First-principles data

Calculations on ordered Ba1.5Sr0.5NiSbO6 in P-4m2, #115 with PBEsol+DMFT yield a γ of 10.17 mJ/(mol K²).

Calculations on Ir3Ru in P4/mmm, #123 with PBEsol+DMFT yield a γ of 8.788 mJ/(mol K²).

With PBEsol+DMFT, we obtain for ScFe4P2 in P42/mnm a γ of 37.828 mJ/(mol K²).

With PBEsol+DMFT, we obtain for 3R-NbSe2 in R3m a γ of 7.881 mJ/(mol K²). In the lab, NbSe2 (P63/mmc) shows a Sommerfeld coefficient of 20.49 mJ/(mol K²).

With PBEsol+DMFT, we obtain for a (0001) slab of Pd2Sn3 in P6_3/mmc, #194 (6.5 Å thick film) a γ of 5.525 mJ/(mol K²).

Calculations on Y3FeMg5 in P-62m, #189 (keeping the Y3FeIn5 lattice) with PBEsol+DMFT yield a γ of 87.444 mJ/(mol K²).

With PBEsol+DMFT, we obtain for TaCo2Al in Fm-3m, #225 a γ of 19.916 mJ/(mol K²).

Calculations on BaMgCoGa2 in P4/mmm, #123 with PBEsol+DMFT yield a γ of 10.225 mJ/(mol K²).

Calculations on TbRu2B2 in I4/mmm, #139 with PBEsol+DMFT yield a γ of 8.270 mJ/(mol K²).

With PBEsol+DMFT, we obtain for NdNi4Cd in F-43m, #216 a γ of 15.636 mJ/(mol K²).

With PBEsol+DMFT, we obtain for Nb2Si in I4/mcm, #140 a γ of 4.872 mJ/(mol K²).

Calculations on Nb2Au in I4/mcm, #140 with PBEsol+DMFT yield a γ of 6.726 mJ/(mol K²).

Calculations on WMn2Ge in P4/mmm, #123 (ε_biax = +2.25% in the (001) plane) with PBEsol+DMFT yield a γ of 6.944 mJ/(mol K²).

With PBEsol+DMFT, we obtain for a (001) slab of Ti2VC2 in C2/m, #12 (5.5 Å thick film) a γ of 11.915 mJ/(mol K²).

Calculations on YTiS in P4/nmm, #129 with PBEsol+DMFT yield a γ of 13.287 mJ/(mol K²).

With PBEsol+DMFT, we obtain for a (11-20) slab of BaCuTeO6 in P312, #149 (5.1 Å thick film) a γ of 44.010 mJ/(mol K²).

With PBEsol+DMFT, we obtain for La4NiPt3Sn2 in Cm, #8 a γ of 16.42 mJ/(mol K²).

With PBEsol+DMFT, we obtain for ordered Mo0.5W0.5Rh3 in P-6m2, #187 a γ of 8.780 mJ/(mol K²).

Calculations on ordered Sr0.5Ca0.5NbO3 in Pmn2_1, #31 (under uniaxial strain of +1.5% in the [010] direction) with PBEsol+DMFT yield a γ of 6.180 mJ/(mol K²).

Calculations on B2 VRu in Pm-3m with PBEsol+DMFT yield a γ of 9.964 mJ/(mol K²).

With PBEsol+DMFT, we obtain for PtNi3 in I4/mmm, #139 a γ of 47.16 mJ/(mol K²).

Calculations on ScV2N3 in Immm, #71 with PBEsol+DMFT yield a γ of 14.088 mJ/(mol K²).

Calculations on Co4PdCu in P-6, #174 with PBEsol+DMFT yield a γ of 166.02 mJ/(mol K²).

Calculations on Nb3Au in Pm-3n, #223 (ε_biax = +3% in the (111) plane, all other strains zero) with PBEsol+DMFT yield a γ of 23.584 mJ/(mol K²). Measurements on unstrained Nb3Au (A15, Pm-3n) find a Sommerfeld coefficient of 22.84 mJ/(mol K²).

Calculations on Sc3Ru2In3 in P-62m, #189 with PBEsol+DMFT yield a γ of 16.392 mJ/(mol K²).

Calculations on Ti2NiZn5 in I4/mmm, #139 with PBEsol+DMFT yield a γ of 17.856 mJ/(mol K²).

Calculations on a (001) slab of VSn in I4/mmm, #139 (14.8 Å thick film) with PBEsol+DMFT yield a γ of 3.964 mJ/(mol K²).

With PBEsol+DMFT, we obtain for BaNiGe2 in P2_1/m, #11 a γ of 6.760 mJ/(mol K²).

Calculations on TiZnB in P-3m1, #164 with PBEsol+DMFT yield a γ of 2.658 mJ/(mol K²).

With PBEsol+DMFT, we obtain for Co3Pt2 in P-3m1, #164 a γ of 85.30 mJ/(mol K²).

Calculations on NbPd3 in Fmmm with PBEsol+DMFT yield a γ of 5.420 mJ/(mol K²).

Calculations on CaNi3 in R-3m, #166 with PBEsol+DMFT yield a γ of 25.332 mJ/(mol K²). Experiment gives it a Sommerfeld coefficient of 36.28 mJ/(mol K²) (with spin fluctuations fitted by a separate term, at a low temperature, by heat-pulse relaxation calorimetry, on a single crystal).